HSE gives tetragonal ZnMgTe2 in P-4m2 (+1% (001) biaxial strain) a computed smallest direct gap of 2.424 eV. r²SCAN gives tetragonal Ba2Ra3Ge3 in I-42m a net moment of 0.00 μB/atom. GGA-PBE gives a freestanding sheet of BiCl3 (uniaxial strain of +0.8% in the sheet plane, transverse to the shortest primitive vector) an ionization energy of 7.78 eV. HSE gives monoclinic Bi2LiSbO6 in P2_1/c a computed least direct gap of 4.32 eV, a density of 8.32 g/cm³ and an energy above competing phases of 46 meV/atom. GGA-PBEsol gives CsCl-type PdMg (-1% (001) biaxial strain) a resistivity times mean free path, ρλ (along c) of 8.312 10⁻¹⁶ Ω m² and a mean in-plane stress, positive in tension of 1.498 GPa. r2SCAN+U gives Mn2FeCl6 in C2/m (remark: the magnetic order is undecided) a net moment of 1.56 μB/atom. r2SCAN+rVV10 gives triclinic RbSbSe2 in P-1 an energy of formation of -0.82 eV/atom. HSE predicts that orthorhombic HBO2 in Pna2_1 has a computed band gap of 8.94 eV. mBJ+SOC gives zinc-blende GaAs in F-43m a mean electron mass of 0.08 m_e. In experiments on GaAs (F-43m), the electron mass is 0.067 m_e (zinc blende, 0 K). r2SCAN+rVV10 predicts that monoclinic InSiH2Cl in P2_1/m has a computed band gap of 2.13 eV. GGA-PBEsol predicts that trigonal TaTiN in P3m1 has a density of states within about 0.2 eV of the Fermi level of 0.268 states/eV per atom, a mean Fermi velocity of 3.766 10⁵ m/s, a shear modulus (Hill average) of 131.0 GPa, a Young's modulus (Hill average) of 333.9 GPa, an elastic constant C11 of 453.6 GPa and an elastic constant C12 of 154.8 GPa. HSE predicts that trigonal PdRb2C2 in P-3m1 has a computed least direct gap of 2.44 eV. Experimentally, it has a smallest direct gap of 2.77 eV (powder, diffuse reflectance). r2SCAN+rVV10 predicts that Na2UO4 in Cmmm has a computed band gap of 2.27 eV. r2SCAN+rVV10 predicts that Lu2MgSe4 in Fd-3m (remark: without LO-TO splitting) has a top optical phonon of 270 cm-1. r2SCAN+U predicts that K4V2O7 in C2/m (no spin) has a density of 2.72 g/cm³. PET-OMat, Reuss's bound at 300 K (on a structure that the potential relaxed and DFT didn't) gives rhombohedral VAl3O7 in R3m a Reuss bulk modulus at 300 K by a learned potential of 153 GPa. r²SCAN gives stannite SnCdCu2Te4 a density of 5.96 g/cm³, an energy above competing phases of 10 meV/atom and a cohesive energy of 2.92 eV/atom. When it is measured, the density is 6.127 g/cm³ (stannite, 300 K, X-ray). GFN1-xTB (tight binding) predicts that 2H-WS2 in P6_3/mmc (remark: doubtful: it relaxed to a cell whose proportions differ from the given one's by over 8%) has an elastic constant C33 of 81.94 GPa, an elastic constant C44 of 12.43 GPa and a Poisson's ratio (Hill average) of 0.256. PW91 predicts that hexagonal InTi2N in P6_3/mmc has a density of states within about 0.2 eV of the Fermi level of 0.565 states/eV per atom. GGA-PBE gives orthorhombic AuY in Pnma a net moment of 0.00 μB/atom. r²SCAN gives tetragonal Co2SmB2 in I4/mmm an energy of formation of -0.49 eV/atom. GGA-PBEsol predicts that orthorhombic Ga9La4Ge in Amm2 has a volume of 21.6 Å³/atom. HSE06 defect energies in mass action predicts that Al-doped 4H-SiC (N_Al = 10^18.8 cm⁻³, T_growth = 1800 °C, anion share = 1) has a log10 of the holes per cm³ of 17.65, a log10 of the compensating charge per cm³ of 13.79 and a supersaturation of -0.770 eV. GGA-PBEsol gives L12 Al3Sc (at p = 10 GPa) a volume of 15.4 Å³/atom. TPSS gives half-Heusler TaFeSb in F-43m a hole mass (harmonic mean over directions) of 0.929 m_e, a shear modulus (Hill average) of 94.48 GPa, a Young's modulus (Hill average) of 242.6 GPa, an elastic constant C11 of 348.5 GPa and an elastic constant C12 of 106.6 GPa. optB86b-vdW predicts that cubic TlF in Fm-3m has a density of 8.52 g/cm³ and an energy above competing phases of 34 meV/atom. In the lab, TlF (orthorhombic, Pbcm) shows a density of 8.36 g/cm³. HSE gives orthorhombic BeCO3 in Ama2 a computed least direct gap of 8.06 eV and a density of 2.21 g/cm³. r2SCAN+rVV10 predicts that LiLuTe2 in P-3m1 has a density of 6.68 g/cm³, an energy above competing phases of -47 meV/atom and a cohesive energy of 4.26 eV/atom. HSE predicts that Rb2ThCl6 in Fm-3m has a computed least direct gap of 6.37 eV. r²SCAN predicts that tetragonal AlRu2Ta3 in P4/mmm has a resistivity times mean free path, ρλ (along c) of 52.82 10⁻¹⁶ Ω m². GGA-PBE gives monoclinic Pt2HgK2Te4 in C2/m a net moment of 0.00 μB/atom. GGA-PBEsol predicts that cubic Cu2O in Pn-3m (at p = 8 GPa) has a mean electron mass of 0.97 m_e. In the lab, Cu2O (Pn-3m) at ambient pressure shows an electron mass of 0.96 m_e.